{"formula": "dolomite (CaMg(CO3)2)", "xc": "GW (G0W0@r2SCAN)", "theoretical band gap [eV]": 9.09}
{"formula": "Th2BeB10", "sg": "Pbam", "xc": "HSE06", "theoretical band gap [eV]": 0.00}
{"formula": "Co2Pd3Ni3", "sg": "Pm", "xc": "HSE06", "theoretical band gap [eV]": 0.00}
{"formula": "PdAl2", "sg": "Fm-3m", "case": "+1.2% biaxial strain in the (001) plane", "xc": "PBEsol", "theoretical band gap [eV]": 0.00}
{"formula": "LaGdCo6B4", "sg": "P6/mmm", "xc": "HISS", "theoretical band gap [eV]": 0.00}
{"formula": "Pb2GeSe4", "sg": "Ama2", "xc": "PBEsol", "theoretical band gap [eV]": 0.94, "lab value": "Pb2GeSe4 (I-43d): band gap 1.42 eV (optical)"}
{"formula": "tetragonal double perovskite Sr2CdWO6", "xc": "r²SCAN", "theoretical band gap [eV]": 3.57}
{"formula": "elpasolite Cs2LiEuCl6", "xc": "HSE06", "theoretical band gap [eV]": 2.33}